Computed values

Q: What does r2SCAN+U shifted to the HSE06 gap give for triclinic Li5VO4 (P-1, triclinic)?
A: The long-wavelength refractive index is 1.81, the clamped-ion dielectric permittivity ε(∞) is 3.28, the refractive index at 589 nm is 1.84, the optical birefringence (λ → ∞) is 0.108, the birefringence (λ = 589 nm) is 0.123 and the Abbe number is 34.

Q: What does r²SCAN give for Sc2CuZn5 (Cmcm)?
A: The Sc 3d partial density of states at the Fermi level per eV per Sc atom is 1.19, the Cu 3d partial density of states at the Fermi level per eV per Cu atom is 0.11 and the Zn 3d partial density of states at the Fermi level per eV per Zn atom is 0.010.

Q: What does r²SCAN give for tetragonal TaCoAu2 (P4mm, tetragonal)?
A: The Ta 5d partial density of states at the Fermi level per eV per Ta atom is 1.09, the Co 3d partial density of states at the Fermi level per eV per Co atom is 0.52 and the Au 5d partial density of states at the Fermi level per eV per Au atom is 0.12.

Task: estimate the r2SCAN+U result for rhombohedral Ni2Fe3Cr(PO4)6 (R3, rhombohedral).
Answer: K_0 143 GPa

Task: estimate the r2SCAN+rVV10 result for monoclinic SrSn2S3 (P21/c, monoclinic).
Answer: mean Sr Bader volume 19.0 Å3, mean Sn Bader volume 24.2 Å3 and mean S Bader volume 29.3 Å3

In the lab, LuGa3 (Pm-3m) shows a formation enthalpy of -209 kJ/mol (high-temperature direct synthesis calorimetry).
Task: estimate the r2SCAN-L result for LuGa3 (Pm-3m) (remark: doubtful: it includes the strain energy of another functional's geometry).
Answer: formation energy -0.4 eV per atom

Q: What does r2SCAN+rVV10 shifted to the HSE06 gap give for triclinic C8H12Cl4FeN6 (P-1, triclinic)?
A: The calculated E_onset − E_g is 0.05 eV, the optical absorption edge at 10 μm⁻¹ (direct transitions only) is 1.80 eV and the η_max of an ideal 0.5 μm thick solar cell (direct transitions only) is 16.3 %.

Q: What does r²SCAN give for tetragonal MgRhAuIn (P4mm, tetragonal)?
A: The formation energy is -0.5 eV per atom.

Task: estimate the r²SCAN result for the (001) face of monoclinic B4C (tetraboron carbide) (Cm, monoclinic) (2 B termination above 2 B, 2 B and B, from the bulk band edges).
Answer: surface ionization potential 6.4 eV

Q: What does r2SCAN+D4 give for rhombohedral Bi2AuTe5 (R-3m, rhombohedral)?
A: The ρ_calc is 8.45 g/cm^3, the decomposition energy (negative if stable) is 86 meV per atom and the electronic DOS g(E_F) is 0.56 per eV per atom.

Task: estimate the r2SCAN+U result for Ba2Fe3F10 (P21/c).
Answer: energy above the convex hull 0.0 meV per atom and ρ_calc 4.92 g/cm^3

Task: estimate the r²SCAN result for MnFe2Co3 (P4/mmm).
Answer: min. optical phonon freq. at Γ (imag. as negative) 157.6 cm^-1

Q: What does r2SCAN+rVV10 shifted to the HSE06 gap give for orthorhombic VO2F (vanadium dioxide fluoride) (Pnma, orthorhombic)?
A: The optical absorption edge at 1 μm⁻¹ (direct transitions only) is 4.39 eV, the calculated E_onset − E_g is 0.30 eV, the optical absorption edge at 10 μm⁻¹ (direct transitions only) is 4.63 eV, the α at 589 nm (direct transitions only) is 0.00 per μm and the η_max of an ideal 0.5 μm thick solar cell (direct transitions only) is 0.0 %.

Q: What does r2SCAN + SOC give for n-type carriers in tetragonal Lu2MgGe2 (P4/mbm, tetragonal) (remark: The undoped crystal's own electrons and holes change the coefficient by 10 μV/K or more up to 10²¹ per cm³ at 300 K, up to 10²¹ at 600 K and up to 10²¹ at 900 K, and the second set's often at heavier doping and lower temperature too. Those values, of which some even have their sign reversed, hang on the overlap, and on giving electrons and holes the same relaxation time. r2SCAN can close a real gap. HSE06 gives these bands no gap)?
A: The Seebeck coefficient at 900 K and a carrier concentration of 1e+18 cm⁻³ is 7 μV K⁻¹, the Seebeck coefficient at 900 K and a carrier concentration of 1e+19 cm⁻³ is 7 μV K⁻¹, the Seebeck coefficient at 900 K and a carrier concentration of 1e+20 cm⁻³ is 7 μV K⁻¹ and the Seebeck coefficient at 900 K and a carrier concentration of 1e+21 cm⁻³ is 7 μV K⁻¹.

Q: What does HSE give for the Ta 4f7/2 XPS peak of beta-tantalum oxide nitride (P21/c, monoclinic)?
A: The binding energy E_B (E_VBM = 0) is 23.01 eV.

Task: estimate the HSE result for He interstitial migration in zinc-blende ZnSe (net charge 0) (remark: this method missed its lab check).
Answer: migration energy for three-dimensional diffusion 0.63 eV